Computed values

crystal, space group, functional, result, experiment
La₂CoIr₃Ge₄, P4̄m2, r²SCAN, modulus of elasticity in shear 38.1 GPa; Young's modulus 105 GPa; Poisson's ratio σ 0.38; theoretical density 10.8 g/cc; bulk modulus under hydrostatic loading 146 GPa; universal anisotropic index 1.2, -
Sr₂HoTaO₆, P2₁/c, r²SCAN, modulus of elasticity in shear 82.7 GPa; Young's modulus 210 GPa; Poisson's ratio σ 0.27; theoretical density 7.32 g/cc; bulk modulus under hydrostatic loading 153 GPa; universal anisotropic index 0.12, -
C₈H₆Br₂O₄, P2₁/c, r²SCAN+rVV10, modulus of elasticity in shear 7.0 GPa; Young's modulus 18.1 GPa; Poisson's ratio σ 0.30; theoretical density 2.41 g/cc; bulk modulus under hydrostatic loading 14.7 GPa; universal anisotropic index 4.8, -
AgMn2Te4, Fd-3m, r²SCAN+rVV10, modulus of elasticity in shear 11.2 GPa; Young's modulus 31.5 GPa; Poisson's ratio σ 0.40; theoretical density 6.33 g/cc; bulk modulus under hydrostatic loading 52.9 GPa; universal anisotropic index 0.57, -
Ca₂CuGa₂, C2/m, r²SCAN, modulus of elasticity in shear 26.4 GPa; Young's modulus 67.7 GPa; Poisson's ratio σ 0.28; theoretical density 4.27 g/cc; bulk modulus under hydrostatic loading 51.6 GPa; universal anisotropic index 0.38, -
Pd₃AuAl₄, R3, r²SCAN, modulus of elasticity in shear 71.0 GPa; Young's modulus 186 GPa; Poisson's ratio σ 0.31; theoretical density 8.76 g/cc; bulk modulus under hydrostatic loading 161 GPa; universal anisotropic index 0.05, -
Dy₆NpO₁₂, R3̄, r²SCAN, modulus of elasticity in shear 65 GPa; Young's modulus 171 GPa, -
PtCu₂Ag, Cmmm, r²SCAN, modulus of elasticity in shear 54.1 GPa; Young's modulus 147 GPa; Poisson's ratio σ 0.36; theoretical density 12.9 g/cc; bulk modulus under hydrostatic loading 172 GPa; universal anisotropic index 3.0, -
Ta₂MnSi₃, P6₃/mmc, r²SCAN, modulus of elasticity in shear 139 GPa; Young's modulus 348 GPa; Poisson's ratio σ 0.25; theoretical density 10.5 g/cc; bulk modulus under hydrostatic loading 228 GPa; universal anisotropic index 0.11, -
FeRu, P63/mmc, GGA-PBEsol, modulus of elasticity in shear 182 GPa; Young's modulus 445 GPa, -
Ba(NH₃)(BH₄)₂, Pnma, r²SCAN, modulus of elasticity in shear 9.3 GPa; Young's modulus 23.7 GPa; Poisson's ratio σ 0.27; theoretical density 2.09 g/cc; bulk modulus under hydrostatic loading 16.5 GPa; universal anisotropic index 0.15, -
VPt₂Ag, P4/mmm, r²SCAN, modulus of elasticity in shear 72.6 GPa; Young's modulus 192 GPa; Poisson's ratio σ 0.32; theoretical density 14.9 g/cc; bulk modulus under hydrostatic loading 178 GPa; universal anisotropic index 0.58, -
SbTeF₇, P1, r²SCAN+rVV10, modulus of elasticity in shear 10 GPa; Young's modulus 25 GPa, -
Pd₃Tl, P6₃/mmc, r²SCAN, modulus of elasticity in shear 36 GPa; Young's modulus 100 GPa, -
Hf₁₂Be₄PbSi₈Te₄, C2/m, r²SCAN+rVV10, modulus of elasticity in shear 43 GPa; Young's modulus 111 GPa, -
LaNi₄In, Cmmm, r²SCAN, modulus of elasticity in shear 53.5 GPa; Young's modulus 141 GPa; Poisson's ratio σ 0.32; theoretical density 8.54 g/cc; bulk modulus under hydrostatic loading 128 GPa; universal anisotropic index 0.95, -
Zr₄Ni₃Pd, Pmm2, r²SCAN, modulus of elasticity in shear 37.9 GPa; Young's modulus 105 GPa; Poisson's ratio σ 0.38; theoretical density 7.81 g/cc; bulk modulus under hydrostatic loading 146 GPa; universal anisotropic index 4.2, -
MnIr₄Ga, P6̄m2, r²SCAN, modulus of elasticity in shear 133 GPa; Young's modulus 342 GPa, -
LuIrGe, Pnma, r²SCAN, modulus of elasticity in shear 76.7 GPa; Young's modulus 198 GPa; Poisson's ratio σ 0.29; theoretical density 13.7 g/cc; bulk modulus under hydrostatic loading 155 GPa; universal anisotropic index 0.25, -
Sc₅Te₄Se₄, P2/m, r²SCAN+rVV10, modulus of elasticity in shear 15 GPa; Young's modulus 39 GPa, -
Ca₄MgAg, F4̄3m, r²SCAN, modulus of elasticity in shear 11.5 GPa; Young's modulus 30.1 GPa; Poisson's ratio σ 0.31; theoretical density 2.41 g/cc; bulk modulus under hydrostatic loading 26.2 GPa; universal anisotropic index 0.03, -
hexagonal Na3P, P63/mmc, r²SCAN, modulus of elasticity in shear 17.0 GPa; Young's modulus 42.2 GPa; Poisson's ratio σ 0.24; theoretical density 1.80 g/cc; bulk modulus under hydrostatic loading 27.3 GPa; universal anisotropic index 0.56, "density 1.74 g/cm³ (hexagonal, calculated density), bulk modulus 26.5 GPa (hexagonal Na3As-type, powder, 300 K, XRD pressure-volume data)"
alpha-PbO2-type SnO₂, Pbcn, r²SCAN, modulus of elasticity in shear 91 GPa; Young's modulus 238 GPa, "SnO2 (P42/mnm): shear modulus 98 GPa (polycrystal, ultrasonic), Young's modulus 262 GPa (single crystal, Voigt-Reuss-Hill average of ultrasonic elastic constants)"
Zn₃BeTe₄, P4̄3m, r²SCAN, modulus of elasticity in shear 28 GPa; Young's modulus 72 GPa, -
Ti₇Ni₃, P4/mmm, r²SCAN, modulus of elasticity in shear 62 GPa; Young's modulus 162 GPa, -
Co, P4₁32, r²SCAN, modulus of elasticity in shear 74.1 GPa; Young's modulus 200 GPa; Poisson's ratio σ 0.35; theoretical density 8.97 g/cc; bulk modulus under hydrostatic loading 219 GPa; universal anisotropic index 0.56, "Co (P63/mmc): shear modulus 77.47 GPa (polycrystal, averaged literature data, extrapolated to 0 K with empirical linear temperature law), Young's modulus 206.84 GPa (tension); Co (hcp, P63/mmc): bulk modulus 191.4 GPa; Co (α (hexagonal), P63/mmc): Poisson's ratio 0.32; Co (α, hexagonal, P63/mmc): density 8.9 g/cm³"
BaRuRhGe2, I-4m2, r²SCAN, modulus of elasticity in shear 48.5 GPa; Young's modulus 118 GPa; Poisson's ratio σ 0.22; theoretical density 7.64 g/cc; bulk modulus under hydrostatic loading 61.8 GPa; universal anisotropic index 0.98, -
Fe6SnGe, P-6m2, r²SCAN, modulus of elasticity in shear 53 GPa; Young's modulus 139 GPa, -
Ca2TiSiO6, Fm-3m, r²SCAN, modulus of elasticity in shear 139 GPa; Young's modulus 343 GPa, shear modulus 109 GPa (ultrasonic interferometry)
FeSeO₄, Cmcm, r²SCAN+U, modulus of elasticity in shear 35.8 GPa; Young's modulus 90.9 GPa; Poisson's ratio σ 0.27; theoretical density 4.36 g/cc; bulk modulus under hydrostatic loading 60.2 GPa; universal anisotropic index 0.76, -
HgZn2O3, Fdd2, r²SCAN, modulus of elasticity in shear 24.3 GPa; Young's modulus 68.6 GPa; Poisson's ratio σ 0.41; theoretical density 7.81 g/cc; bulk modulus under hydrostatic loading 126 GPa; universal anisotropic index 1.6, -
YIrGa₃, Pm3̄m, r²SCAN, modulus of elasticity in shear 62.5 GPa; Young's modulus 161 GPa; Poisson's ratio σ 0.29; theoretical density 9.38 g/cc; bulk modulus under hydrostatic loading 128 GPa; universal anisotropic index 0.14, -